Simulation summary

Task: estimate the CHGNet 0.3.0 (machine-learned potential) result for SnSi3 (R-3m) (-1.5% biaxial strain in the (0001) plane).
Answer: lowest optical phonon frequency at Γ (imaginary shown as negative) -27.72 cm⁻¹

Task: estimate the DFT-PBEsol result for CaC2N2Se2 (C2/c) (+3.6% uniaxial strain along [010]).
Answer: lowest optical phonon frequency at Γ (imaginary shown as negative) 33.28 cm⁻¹

Task: estimate the DFT (r2SCAN) result for LaMoN₃ (Pmc2₁) (-1.6% [010] uniaxial strain).
Answer: lowest optical phonon frequency at Γ (imaginary shown as negative) -92.68 cm⁻¹, ⟨ε_∞⟩ 11.54 and direction-averaged n(0) 3.397

Task: estimate the DFT-PBEsol result for MgLa₂HfO₆ (C2/m).
Answer: lowest optical phonon frequency at Γ (imaginary shown as negative) 70.57 cm⁻¹, ⟨ε_∞⟩ 4.775 and direction-averaged n(0) 2.185

Q: What does DFT (r2SCAN) give for MgHfPtZn (F4̄3m) (-0.75% biaxial strain parallel to (001))?
A: The lowest optical phonon frequency at Γ (imaginary shown as negative) is 95.78 cm⁻¹.

Task: estimate the DFT-PBEsol result for Cd₂GeS₄ (I4̄2m).
Answer: lowest optical phonon frequency at Γ (imaginary shown as negative) 64.58 cm⁻¹

Task: estimate the DFT (r2SCAN) result for FePd₂Cu (P4/mmm) (-1.5% [001] uniaxial strain).
Answer: lowest optical phonon frequency at Γ (imaginary shown as negative) 106.2 cm⁻¹

Q: What does rVV10 give for HfZrTiS6 (Cm)?
A: The lowest optical phonon frequency at Γ (imaginary shown as negative) is -76.50 cm⁻¹.

Task: estimate the PET-OMat-S (machine-learned potential) result for LT-TiPtGe (+0.8% biaxial strain parallel to (001)).
Answer: lowest optical phonon frequency at Γ (imaginary shown as negative) 187.1 cm⁻¹

Q: What does DFT (r2SCAN) give for Ti₂MoVN₄ (P3m1) (with the lattice vectors of Cr₂MoVN₄)?
A: The lowest optical phonon frequency at Γ (imaginary shown as negative) is 174.2 cm⁻¹.

Q: What does DFT-PBEsol give for In2AlGaAs2Sb2 (Pm)?
A: The lowest optical phonon frequency at Γ (imaginary shown as negative) is 40.64 cm⁻¹.

Task: estimate the GAM result for Cr6O (P-31m).
Answer: lowest optical phonon frequency at Γ (imaginary shown as negative) 124.2 cm⁻¹

Task: estimate the Stillinger-Weber (force field) result for Hg3ZnSTe3 (R3m).
Answer: lowest optical phonon frequency at Γ (imaginary shown as negative) 52.94 cm⁻¹

Q: What does MACE-MPA-0 (machine-learned potential) give for BaPb₂MgO (P4/mmm)?
A: The lowest optical phonon frequency at Γ (imaginary shown as negative) is -234.4 cm⁻¹.

Q: What does DFT (LDA) give for Ba₂H₃Cl (P3̄m1)?
A: The lowest optical phonon frequency at Γ (imaginary shown as negative) is 75.52 cm⁻¹, the ⟨ε_∞⟩ is 4.725, the direction-averaged n(0) is 2.174 and the extraordinary minus ordinary refractive index is -0.176.

Task: estimate the DFT (r2SCAN) result for alpha-SnS (-2% biaxial strain parallel to (100)).
Answer: lowest optical phonon frequency at Γ (imaginary shown as negative) 35.77 cm⁻¹, average lattice thermal conductivity at 300 K 2.830 W m⁻¹ K⁻¹ and average lattice thermal conductivity of the isotopically pure crystal at 300 K 2.905 W m⁻¹ K⁻¹
When unstrained SnS (Pnma) is measured, the thermal conductivity is 1.23 W/(m K) (polycrystal, 295 K, less the electrons' part, laser flash).